DFT results

With DFT (r2SCAN), we obtain for Ga1 Ir1 Sc1 Zn1 [F-43m, no. 216] a V/N of 15.1 Å³ per atom.
Calculations on indium nitride (InN) [P42/mnm, no. 136] with hybrid DFT (HSE06) yield a V/N of 16.2 Å³ per atom. In the lab, InN (P63mc) shows a volume of 15.39 Å³/atom (diffraction).